DFT (r2SCAN) run on PtBe (P4/mmm) finished: average volume per atom = 11.4 Å^3/atom
DFT-LDA run on ordered Sn0.75Ge0.25S1.5Se0.5 (C2/m) finished: average volume per atom = 22.3 Å^3/atom
rev-vdW-DF2 run on vacancy-ordered double perovskite Cs2ZrBr6 (Fm-3m) finished: average volume per atom = 35.0 Å^3/atom
rev-vdW-DF2 run on D022-TiGa3 (I4/mmm), -0.5% biaxial strain in the (001) plane finished: average volume per atom = 15.5 Å^3/atom [expt.: unstrained TiGa3 (I4/mmm): volume 15.67 Å³/atom (diffraction)]
DFT (r2SCAN) run on BaCo5Ga6 intermetallic (P6/mmm) finished: average volume per atom = 16.5 Å^3/atom
PET-OMAD-S (machine-learned potential) run on NbWSi4 (P4/mmm) finished: average volume per atom = 13.9 Å^3/atom
DFT (PBE) run on BaHgGe2Se6 (P1) finished: average volume per atom = 29.7 Å^3/atom
rev-vdW-DF2 run on CaTaS3 (Cmcm) finished: average volume per atom = 20.6 Å^3/atom
DFT (PBE) run on A15 trimolybdenum silicide (Pm-3n) finished: average volume per atom = 14.8 Å^3/atom [expt.: volume 14.64 Å³/atom (diffraction)]
DFT (r2SCAN) run on alpha-Ti (P63/mmc), at 6 GPa finished: average volume per atom = 16.5 Å^3/atom [expt.: Ti (P63/mmc) at ambient pressure: volume 17.66 Å³/atom (diffraction)]
r2SCAN+rVV10 run on antimony trifluoride (P212121) finished: average volume per atom = 15.4 Å^3/atom [expt.: SbF3 (Ama2): volume 16.76 Å³/atom (diffraction)]
DFT (r2SCAN) run on Li2Ba2Cd15 intermetallic (R-3m) finished: average volume per atom = 24.1 Å^3/atom